crystal & symmetry & system & method & remark & result & expt. \\
\hline
orthorhombic Ag2Tl2GeTe4 & Fmm2, no. 42 & - & r²SCAN+rVV10 & - & formation energy -0.2 eV per atom & - \\
B1 KI & - & - & DFT-PBEsol & - & volume 43 Å³ per atom & volume 44.09 Å³/atom (diffraction) \\
CrB-type NbB & - & - & DFT-PBEsol & without LO-TO splitting & highest zone-center phonon frequency 622 cm⁻¹ & - \\
tetragonal HgCu2I4 & P-42m, no. 111 & - & r²SCAN+rVV10 & - & formation energy -0.2 eV per atom & - \\
BaU2O7 & I41/amd & - & r²SCAN+rVV10 & - & formation energy -3.4 eV per atom & formation enthalpy -3.3551 eV/atom (298.15 K, solution calorimetry) \\
rhombohedral BiRbTe2 & R-3m, no. 166 & - & r²SCAN+rVV10 & without LO-TO splitting & highest zone-center phonon frequency 132 cm⁻¹ & - \\
cubic AlPd2Sc & Fm-3m, no. 225 & in the ScAg2Al lattice & DFT (LDA) & - & density of states within about 0.2 eV of the Fermi level 0.505 states/eV per atom; mean Fermi velocity 6.150 10⁵ m/s & - \\
orthorhombic Sn8AuPt & C222, no. 21 & - & PET-OMAD-S (machine-learned potential) & - & volume 24 Å³ per atom & - \\